Computed values

When HfO<sub>3</sub>Tl<sub>2</sub> in P2<sub>1</sub>/m is calculated with r²SCAN+rVV10, the nearest-neighbour bond length d(Hf–O) is 2.04 angstrom and the nearest-neighbour bond length d(Tl–O) is 2.49 angstrom. When La5PdAg4 in P4/mmm is calculated with r2SCAN meta-GGA, the unscreened Drude plasma frequency ħω_p is 4.54 eV, the smallest eigenvalue of the unscreened plasma frequency tensor is 4.28 eV, the lowest plasmon excitation energy is 10.67 eV, the negative of the ratio of the real to the imaginary part of the permittivity at 633 nm is 0.09, the solar absorptance α<sub>s</sub> (opaque) is 42 % and the daylight transmittance of a 10 nm film is 32 %. When Hf2ZrIn in P4/mmm is calculated with r2SCAN meta-GGA, the avg. Bader vol. (Hf) is 20.6 Å3, the avg. Bader vol. (Zr) is 18.9 Å3 and the avg. Bader vol. (In) is 26.9 Å3. We ran r2SCAN meta-GGA on a self-localized electron in H<sub>6</sub>MgSr<sub>2</sub> in P-3m1 (remark: no self-trapped carrier was found) and found that its polaron stabilization energy is 0.00 eV. When BaCu(SeO3)2 in P21/c is calculated with r2SCAN meta-GGA, the shear elastic modulus is 21.1 GPa, the elastic modulus (E) is 53.6 GPa, the Poisson's ratio ν is 0.27, the crystal density is 4.83 g/cm3, the inverse volume compressibility is 37.9 GPa and the universal anisotropy index (5G_V/G<sub>R</sub> + K<sub>V</sub>/K<sub>R</sub> − 6) is 0.78. We ran r²SCAN+rVV10 on an Ibam SiSe<sub>2</sub>(110)/C2/m Sb<sub>2</sub>AsS<sub>2</sub>(20-1) junction and found that its work of separation (WoS) is 0.22 J m-2, its shortest nearest-neighbor distance across the interface is 3.14 angstrom and its interface dipole potential is -0.02 eV. We ran r²SCAN+rVV10 on CaLi<sub>2</sub>O<sub>4</sub>Si in I-42m and found that its volume is 10.1 Å3/atom. As measured, it has a volume of 10.33 Å³/atom (diffraction). We ran r2SCAN meta-GGA on a neutral Al monovacancy in AlC<sub>2</sub>Hf<sub>3</sub> MAX phase (Al-rich growth conditions) and found that its formation energy E<sub>f</sub> is 2.86 eV. When BGa<sub>2</sub>Ni<sub>6</sub> in Fm-3m is calculated with r2SCAN meta-GGA, the unscreened Drude plasma frequency ħω_p is 3.59 eV, the lowest plasmon excitation energy is 10.06 eV, the negative of the ratio of the real to the imaginary part of the permittivity at 633 nm is 0.60, the solar absorptance α<sub>s</sub> (opaque) is 38 %, the daylight transmittance of a 10 nm film is 33 % and the mean imaginary part of the interband dielectric function from 800 to 2500 nm is 49. We ran r²SCAN+rVV10 on Rb<sub>2</sub>S<sub>5</sub> in P2<sub>1</sub>2<sub>1</sub>2<sub>1</sub> and found that its electron mass parallel to the c-axis is 1.1 m_0, its effective mass of electrons along the crystallographic a axis is 2.5 m_0 and its effective electron mass in the b direction is 3.3 m_0. We ran r2SCAN meta-GGA on IrNb3(PO4)6 in R3 and found that its max. EO coefficient r<sub>ij</sub> is 10.4 pm/V, its largest product of the cubed refractive index and the Pockels coefficient is 76.3 pm/V and its maximum electro-optic figure of merit n³r/ε (ε along the field) is 6.98 pm/V. When PtSiSn in R-3m is calculated with r2SCAN meta-GGA, the main component V<sub>zz</sub> of the EFG tensor at Sn is -0.25 ×10²¹ V/m², the EFG asymmetry (Sn) is 0.00, the main component V<sub>zz</sub> of the EFG tensor at Si is 0.26 ×10²¹ V/m² and the EFG asymmetry (Si) is 0.00. When a substitutional Ti impurity at the Ta site in InO<sub>12</sub>P<sub>2</sub>STa in Cc is calculated with r²SCAN with HSE06 band edges (remark: further charges may be stable), the full width at half maximum of the emission band at 300 K for electron capture at charge 0 is 0.79 eV. We ran r2SCAN meta-GGA on PPtSc in P-6m2 and found that its crystal density is 8.849 g/cm3, its ⟨d<sub>NN</sub>⟩ is 2.530 angstrom, its a is 4.020 angstrom, its lattice parameter c is 3.634 angstrom and its average Sc-site bond length (12 nearest neighbors) is 2.948 angstrom. When Lu<sub>2</sub>O<sub>7</sub>Ti<sub>2</sub> in P2<sub>1</sub> is calculated with r2SCAN meta-GGA, the dimensionless Fröhlich coupling strength for electrons is 5.76, the α<sub>h</sub> is 4.38, the polaron binding energy for holes is 356 meV and the ⟨ħω_LO⟩ is 75 meV. We ran r2SCAN meta-GGA on interstitial C in Ta2V3C4 in C2/m and found that its binding energy of an extra carbon atom to the host lattice is 0.42 eV, its volume change on inserting one C atom is 5.1 Å3 and its net cell magnetic moment change ΔM for one added C atom is 0.00 Bohr magnetons. We ran HSE06 hybrid DFT on In<sub>4</sub>SeTe<sub>3</sub> in Pmn2<sub>1</sub> and found that its theoretical energy band gap of an isolated layer is 1.48 eV. We ran r²SCAN with HSE06 band edges on a Ge self-interstitial in Ge<sub>2</sub>Lu<sub>2</sub>O<sub>7</sub> in P-1 and found that its transition level (4+/2+) above E<sub>v</sub> is 2.42 eV, its transition level (4+/2+) below E<sub>c</sub> is 2.88 eV, its transition level (2+/0) above E<sub>v</sub> is 3.39 eV, its transition level (2+/0) below E<sub>c</sub> is 1.92 eV, its transition level (0/2-) above E<sub>v</sub> is 4.34 eV and its transition level (0/2-) below E<sub>c</sub> is 0.97 eV. When Cs2Au2TiTe4 in C222 is calculated with r²SCAN+rVV10, the number of 5p electrons per cesium atom in filled states is 6.0, the cesium 5p band centre (filled states only, valence band top at zero) is -8.99 eV, the number of 5d electrons per gold atom in filled states is 9.8, the gold 5d band centre (filled states only, valence band top at zero) is -4.02 eV, the number of 3d electrons per titanium atom in filled states is 2.9 and the titanium 3d band centre (filled states only, valence band top at zero) is -1.84 eV. When C<sub>10</sub>H<sub>11</sub>F<sub>4</sub>N<sub>3</sub>O<sub>6</sub> in C2 is calculated with r²SCAN with spin–orbit coupling, the SOC-corrected r2SCAN band gap is 4.74 eV. When Br<sub>6</sub>Cu<sub>2</sub>PuRb in R-3 is calculated with r²SCAN+rVV10, the formation enthalpy is -1.24 eV per atom. We ran rev-vdW-DF2 on In substituting for Mo (next to 3 Se and 3 Te) in Mo2Se3Te in P3m1 (1 in 8) and found that its a is 3.362 angstrom, its lattice parameter c is 13.48 angstrom, its mean dopant–neighbour distance over the 6 closest atoms is 2.845 angstrom and its relative change in volume per atom is 2.629 %. We ran r²SCAN+rVV10 on La<sub>3</sub>PtTe<sub>2</sub> in I4/mmm and found that its PDOS(E<sub>F</sub>) of lanthanum 5d orbitals per eV per atom of La is 1.49, its PDOS(E<sub>F</sub>) of lanthanum 4f orbitals per eV per atom of La is 0.12, its PDOS(E<sub>F</sub>) of platinum 5d orbitals per eV per atom of Pt is 0.18, its PDOS(E<sub>F</sub>) of tellurium 5s orbitals per eV per atom of Te is 0.002 and its PDOS(E<sub>F</sub>) of tellurium 5p orbitals per eV per atom of Te is 0.065. We ran r2SCAN meta-GGA on Cs2KRbCa4Sb4 in I4mm (-1.5% uniaxial strain along [100], other dimensions held) and found that its static dielectric constant is 10.8.